Simulation summary

According to r2SCAN + SOC, VCoGa5 (space group #123) has a magnetocrystalline anisotropy K of -0.088 MJ/m³ and a magnetocrystalline anisotropy (MCA) of -0.057 meV per magnetic atom. According to TASK, a (0 1 0) slab of Hf3Rh2PdGaAl2 (space group #38) (12.4 Å film) has a density of electronic states g(E) within roughly 0.2 eV on either side of the Fermi level of 0.523 states/eV per atom. According to DFT-r2SCAN, Pb5Si4C3 (space group #6) (at 0.5 GPa) has a longest C bond length in the first coordination shell of 1.802 Å and a relative change in volume ΔV/V0 of -0.932 %. According to DFT-r2SCAN, CaSn7 (space group Fm-3m) has an elastic constant C11 of 64.7 GPa, an elastic constant C12 of 42.8 GPa and an elastic constant C44 of 22.6 GPa. At the DFT-r2SCAN level, LaRuC2 (space group #38) shows a ⟨q_Bader⟩(La) of 1.70 e, a ⟨q_Bader⟩(Ru) of 0.00 e and a ⟨q_Bader⟩(C) of -0.85 e. According to DFT-r2SCAN, MnNi2Sb (space group P4/mmm) has a magnetic moment per atom of 0.00 μB per atom. When MnNi2Sb (Fm-3m) is measured, the saturation moment per atom is 0.925 μB (low-temperature magnetization). According to r2SCAN+rVV10, SrCaZnAs2 (space group #36) has an average on-site force constant of Sr of 69 N/m, an average on-site force constant of Ca of 94 N/m, an average on-site force constant of Zn of 77 N/m and an average on-site force constant of As of 106 N/m. At the r2SCAN+rVV10 level, BaGeS2 (space group #14) (at 300 K) shows a phononic part of the thermal conductivity of 0.95 W m⁻¹ K⁻¹, a phonon thermal conductivity of the isotopically pure crystal of 0.96 W m⁻¹ K⁻¹, a lattice thermal conductivity at a grain size of 100 nm of 0.84 W m⁻¹ K⁻¹, a lattice thermal diffusivity of 0.65 mm²/s, a CV/V of 1.45 MJ/(m³ K) and a heat-capacity-weighted mean anharmonic linewidth relative to frequency (%) of 3.3. According to DFT-r2SCAN, La2Mg3Sn4 (space group #64) has a reflectance at 450 nm of 53 %, a reflectance at 550 nm of 55 %, a reflectance at 633 nm of 56 % and a reflectance at 650 nm of 56 %. At the DFT-r2SCAN level, Ti2Zn (space group #63) shows a mean Bader atomic volume of titanium of 14.8 Å^3 and a mean Bader atomic volume of zinc of 18.6 Å^3. According to r2SCAN+rVV10, a (1 -1 0) slab of TlCu3In6SiTe13 (space group #1) has a γ_surf of 0.41 J m-2. According to DFT-r2SCAN, MgCuAgAu (space group #216) has an optical dielectric constant (real part, 633 nm) of -16 and an optical dielectric constant (imaginary part, 633 nm) of 2.3. At the r2SCAN+U+rVV10 level, RbCu2HfCl8 (space group #2) shows a T_MFA of 287 K, a paramagnetic Curie temperature θp of 227 K, a magnon bandwidth W of 563 meV and a largest spin-wave velocity of 30 km/s. At the r2SCAN+U level, PrVO3 (space group #14) shows an elastic constant C11 of 303 GPa, an elastic constant C12 of 155 GPa, an elastic constant C13 of 128 GPa, an elastic constant C22 of 236 GPa, an elastic constant C23 of 138 GPa and an elastic constant C33 of 271 GPa. According to r2SCAN+rVV10, Ga4SnSb2Te (space group #121) has a vibrational free energy at 50 K of 25 meV atom⁻¹, a vibrational free energy at 100 K of 19 meV atom⁻¹, a vibrational free energy at 200 K of -5 meV atom⁻¹, a vibrational free energy at 298 K of -40 meV atom⁻¹, a vibrational free energy at 600 K of -192 meV atom⁻¹ and a vibrational free energy at 1000 K of -453 meV atom⁻¹. At the r2SCAN and HSE06 level, KCrP2S7 (space group #5) shows a highest polar longitudinal optical phonon frequency of 628 cm-1.